Task: estimate the HSE06 result for K$_{4}$(O$_{2}$)$_{6}$Cl (Im$\bar{3}$).
Answer: calculated minimum direct band gap 1.53 eV

Task: estimate the r²SCAN result for TiPdAu (I4mm) (-0.5% biaxial strain in the (110) plane) (remark: without LO-TO splitting).
Answer: top zone-centre optical mode 218 cm-1

In the lab, Co (P63/mmc) shows an ordered moment of 1.71 μB (powder, for Co).
Task: estimate the r²SCAN result for hcp cobalt.
Answer: DOS near E$_{F}$ (about ±0.4 eV) 0.832 states/eV per atom, spin polarisation near the Fermi level -69.29 % and max. atomic spin moment m$_{s}$ 1.827 μB

Q: What does HSE06 give for Tm substituting for Ca in ordered Sr$_{0.5}$Ca$_{0.5}$Se (P4/nmm) (remark: further charges may be stable; 4f levels left out)?
A: The E(0/+) - E$_{VBM}$ is 2.95 eV and the E$_{CBM}$ - E(0/+) is 0.04 eV.

Q: What does r2SCAN+rVV10 give for TlInP$_{2}$Se$_{6}$ (P$\bar{1}$)?
A: The electric field gradient V$_{zz}$ at Tl is -7.71 ×10²¹ V/m², the quadrupole asymmetry parameter for thallium is 0.68, the electric field gradient V$_{zz}$ at In is -2.24 ×10²¹ V/m², the quadrupole asymmetry parameter for indium is 0.75, the absolute value of the nuclear quadrupole coupling constant of indium is 41.8 MHz and the highest-frequency In NQR line is 6.64 MHz.

Q: What does HSE06 give for Cd3Zn2Te5 (R3m) (+3% uniaxial strain along [11-20])?
A: The lowest q = 0 optical phonon frequency ν$_{opt}$ (minus sign if imaginary) is 23.48 cm-1.

Q: What does r²SCAN give for the (2 1 0) surface plane of pyrite-type zinc diselenide (terminated by half a layer of Zn over Se)?
A: The Δz of surface Zn (positive away from the slab center) is -0.97 Å.

Q: What does PET-OMAD-S (machine-learned potential) give for neutral antisite Pd on the Al sublattice in Ti-Pd-Al compound TiPd$_{9}$Al$_{2}$ (P4/mmm) (48-atom cell, μ$_{i}$ = μ$_{i}$(pure element))?
A: The E$_{form}$ is 2.63 eV.